First-principles data

ScCo2 (Fd-3m); HSE06+D3; formation energy -0.23 eV per atom; vs experimental value: formation enthalpy -97.49 kJ/mol (powder, direct synthesis calorimetry)
Pd1 Pt1 Ta2 (Cmmm); r2SCAN; interband ε2 (3 eV) 12; interband ε2 (5 eV) 12